With SOGGA, we obtain for BaZn2AgSi (space group I4mm) a density of states within about 0.2 eV of the Fermi level of 0.398 states/eV per atom.
With r²SCAN, we obtain for Al2InPd3 (space group P4/mmm, #123) a unscreened plasma energy of free electrons of 7.24 eV, a least unscreened plasma energy over polarisations of 5.80 eV, a lowest plasmon of 15.22 eV, a plasmonic quality −ε1/ε2 at 633 nm of 1.1, a sunlight absorbed by an opaque piece of 31 % and a daylight through a 10 nm film of 52 %.
With r²SCAN, we obtain for CuNbW2Te6 (space group Cmc21) a formation energy of -0.18 eV/atom.
Calculations on BaTe4O9 (space group C2/c, #15) with r²SCAN yield an electrons per atom (filled shells, Ba 5p) of 5.9, a band centre from the valence band top (filled shells, Ba 5p) of -10.62 eV, an electrons per atom (filled shells, Te 5s) of 1.4, a band centre from the valence band top (filled shells, Te 5s) of -8.24 eV, an electrons per atom (filled shells, Te 5p) of 1.9 and a band centre from the valence band top (filled shells, Te 5p) of -4.36 eV.
With r2SCAN+rVV10, we obtain for MgAs2F12 (space group P-1, #2) an elastic constant (C11) of 51.5 GPa, an elastic constant (C12) of 15.9 GPa, an elastic constant (C13) of 9.1 GPa, an elastic constant (C22) of 83.8 GPa, an elastic constant (C23) of 17.1 GPa and an elastic constant (C33) of 39.3 GPa.
Calculations on n-type conduction in ZnBa2Sb2 (space group Ibam, #72) with r2SCAN with spin–orbit coupling (remark: The undoped crystal's own electrons and holes change the coefficient by 10 μV/K or more up to 10¹⁹ per cm³ at 600 K and up to 10²⁰ at 900 K, and the second set's often at heavier doping and lower temperature too. Those values, of which some even have their sign reversed, hang on the gap, and on giving electrons and holes the same relaxation time. r2SCAN usually makes a gap too narrow. HSE06 gives these bands a gap of 0.58 eV) yield a Seebeck coefficient at 600 K (doping 1e+18 per cm³) of -62 μV/K, a Seebeck coefficient at 600 K (doping 1e+19 per cm³) of -386 μV/K, a Seebeck coefficient at 600 K (doping 1e+20 per cm³) of -232 μV/K and a Seebeck coefficient at 600 K (doping 1e+21 per cm³) of -88 μV/K.
Calculations on IrCoZr2As2 (space group Pm, #6) with r2SCAN shifted to the HSE06 gap yield a refractive index at 589 nm (along a) of 4.81, a refractive index at 589 nm (along b) of 4.82 and a refractive index at 589 nm (perpendicular to the ab plane) of 4.99.
Calculations on C28H20CoN8O12 (space group C2, #5) with r2SCAN+rVV10 shifted to the HSE06 gap yield a refractive index at 589 nm (at 45° from a) of 1.61, a refractive index at 589 nm (along b) of 1.81 and a refractive index at 589 nm (at 30° from c) of 1.87.
With r²SCAN, we obtain for ZnNiCr4S8 (space group F-43m) a magnon bandwidth of 138 meV.
Calculations on OsCr3O6F2 (space group P2, #3) with r2SCAN+rVV10 yield a bulk modulus of 210 GPa.
Calculations on GaBiTe (space group Cm, #8) with r2SCAN+rVV10 yield a nearest neighbours (Ga–Te) of 2.66 Å and a nearest neighbours (Bi–Ga) of 2.71 Å.
Calculations on Ga2Zn4Y (110) (space group Cmmm, #65) (11.6 Å film) with GGA-PBEsol yield a density of states within about 0.2 eV of the Fermi level of 0.346 states/eV per atom.
With r²SCAN, we obtain for SnGe2O4 (space group P4_2/mbc, #135) an electron mass (in the ab plane) of 0.44 m_e and an electron mass (along c) of 0.43 m_e.
With r2SCAN with spin–orbit coupling, we obtain for holes in TlAlF4 (space group I4/mcm) a Seebeck coefficient at 600 K (doping 1e+18 per cm³) of 750 μV/K, a Seebeck coefficient at 600 K (doping 1e+19 per cm³) of 552 μV/K, a Seebeck coefficient at 600 K (doping 1e+20 per cm³) of 354 μV/K and a Seebeck coefficient at 600 K (doping 1e+21 per cm³) of 162 μV/K.
With HSE06 with spin–orbit coupling, we obtain for hole carriers in WInLaO6 (space group P-31c, #163) (remark: The holes are so heavy that they may hop rather than move in bands, which the calculation assumes) a highest power factor over relaxation time (300 K) of 14 ×10¹⁰ W/(m K² s), a highest power factor over relaxation time (600 K) of 18 ×10¹⁰ W/(m K² s) and a highest power factor over relaxation time (900 K) of 18 ×10¹⁰ W/(m K² s).
Calculations on SrSe (space group P63/mmc) with GGA-PBEsol yield a volume of 29.9 Å³/atom. When SrSe (Fm-3m) is measured, the volume is 30.23 Å³/atom (diffraction).
Calculations on KYHf3CN4 (space group R3m) with r²SCAN yield a magnetic moment of 0.00 μB/atom.
Calculations on Ta3InO9 (space group P2_1/m, #11) with r²SCAN (remark: has imaginary modes) yield an electronic permittivity of 5.10, a refractive index of 2.26, a birefringence of 0.077, a reflectance below the gap of 0.149, an electronic polarisability of 21.6 Å³ per formula unit and a highest polar longitudinal frequency of 945 cm-1.
With rev-vdW-DF2, we obtain for Ni5AlSe2 (space group I4/mmm) (+2.25% biaxial strain in the (001) plane, other dimensions held) a reflectance at 589 nm of 59.61 %, a refractive index at 589 nm of 2.649, an extinction coefficient at 589 nm of 3.595, a refractive index at 193 nm of 1.721 and an extinction coefficient at 193 nm of 1.590.
With r²SCAN, we obtain for CuRhScY (space group F-43m, #216) a plasma frequency of 5.43 eV, a rms Fermi velocity of 5.75 ×10⁵ m/s and a resistivity times mean free path of 9.91 ×10⁻¹⁶ Ω m².
Calculations on CrY4OS6 (110) (space group Pmn2_1, #31) (top layer half a plane of Cr, then 2 S, from the bulk band edges) with HSE yield a surface electron affinity of 2.88 eV.
With SCAN+rVV10, we obtain for AgPd2RhMg4 (space group R-3m, #166) (remark: doubtful: it includes the strain energy of another functional's geometry) a formation energy of -0.59 eV/atom.
With PET-OMAD-S (machine-learned potential), we obtain for gamma-TiCu (space group P4/nmm) (+1.5% shear strain between [100] and [001]) a lowest optical phonon at the zone centre (negative if imaginary) of 174.3 cm⁻¹.
With r²SCAN, we obtain for Nb3CaO6 (space group Immm, #71) a formation energy of -2.88 eV/atom.